{"formula": "Rh₃Ga₂Al", "sg": "#123", "xc": "GGA-PBEsol", "C33 [GPa]": 296.0, "C44 [GPa]": 95.63, "Hill-averaged Poisson ratio": 0.329, "vL (polycrystal) [km/s]": 5.706, "transverse sound velocity vt of the polycrystalline aggregate [km/s]": 2.879, "elastic Debye temperature θD [K]": 405.5}
{"formula": "Y2Ni2Sb", "sg": "P4/mbm", "xc": "r²SCAN", "interband imaginary permittivity ε″ at 3 eV": 13, "interband imaginary permittivity ε″ at 5 eV": 7.5}
{"formula": "α-CsCl", "sg": "#221", "case": "(321) surface plane, terminated by half a plane of CsCl over CsCl, from the bulk band edges", "xc": "r2SCAN+rVV10", "surface ionization energy [eV]": 5.99, "experiment": "CsCl (Pm-3m): surface ionisation energy = 7.71 eV (photoelectric threshold)"}
{"formula": "AgSc₄AlSe₈", "sg": "#111", "xc": "DD-r2SCANH", "remark": "doubtful: the step to a band edge, which was taken from another method's bands, may not hold here", "theoretical band gap [eV]": 2.93}
{"formula": "NiC₄N₂H₈O₄", "sg": "#12", "xc": "r2SCAN+rVV10", "unit cell dimension a [Å]": 7.515, "lattice constant b [Å]": 8.232, "c [Å]": 5.370, "experiment": "a = 7.571, b = 8.345, c = 5.397 Å (293 K, X-ray diffraction, on the paper's own axes)"}
{"formula": "CaLa₂MgNi", "sg": "#123", "xc": "r²SCAN", "Vzz at the Ca nucleus [×10²¹ V/m²]": -0.56, "EFG asymmetry parameter η at the Ca site": 0.00, "absolute value of the nuclear quadrupole coupling constant of calcium [MHz]": 0.553, "highest nuclear quadrupole resonance frequency of calcium [MHz]": 0.119, "Vzz at the La nucleus [×10²¹ V/m²]": 3.79, "EFG asymmetry parameter η at the La site": 0.08}
{"formula": "RbPdH₂F₈", "sg": "#2", "xc": "HSE", "theoretical smallest direct gap [eV]": 1.74}
{"formula": "HfPtNiZn", "sg": "#216", "case": "(111) in-plane biaxial strain of +2%, no out-of-plane cell relaxation", "xc": "GGA-PBEsol", "lowest zone-center optical phonon frequency (negative if imaginary) [1/cm]": 90.55}
{"formula": "YMnB", "sg": "#129", "xc": "PBEsol+DMFT at 600 K with a fixed double counting", "share of the density of states projected onto magnetic ions at the poorer gap edge in dynamical mean-field theory (0 if there is no gap or a wide band sets it) [%]": 0.00, "average long-lived magnetic moment of the Mn atoms from DMFT [μB]": 1.16}
{"formula": "GdSbI₆", "sg": "#5", "xc": "HSE", "theoretical smallest direct gap [eV]": 3.12, "theoretical band gap including spin-orbit coupling [eV]": 2.68}
{"formula": "Cu₃Sn(100) grown on Gd₃GaO₆(110)", "xc": "r2SCAN+rVV10", "remark": "this method failed a lab check: work of separation", "work of separation [J/m2]": 0.91}
{"formula": "Pd14PtZn", "sg": "Amm2", "xc": "r²SCAN", "net magnetization [T]": 0.24, "spin polarisation at the Fermi level [%]": -57}
{"formula": "LN-type ZnTiO₃", "case": "Re substitutional on Ti, 1 out of 8", "xc": "r2SCAN+rVV10", "substitution energy [eV]": 5.97}
{"formula": "non-crystalline Ta-Zr-Hf-O (cation ratio Ta:Zr:Hf = 39:33:28)", "xc": "r2SCAN+rVV10", "remark": "a learned potential made the glass", "mass density (ρ) [g/cc]": 7.629, "E [GPa]": 126.487, "average coordination number of the cations": 6.297, "mean nearest-neighbour bond distance [Å]": 2.074, "formation energy E_f [eV/atom]": -3.416}
{"formula": "Pd₅Ge", "sg": "#67", "xc": "r²SCAN", "E_f [eV/atom]": -0.25}
{"formula": "CaSn₂N₂", "sg": "#166", "case": "T = 300 K", "xc": "r2SCAN+rVV10", "median mean free path (MFP) of heat-conducting phonons [nm]": 40, "thermal-conductivity-weighted median phonon group velocity [km/s]": 2.6, "median lifetime of the phonons responsible for heat conduction [ps]": 12}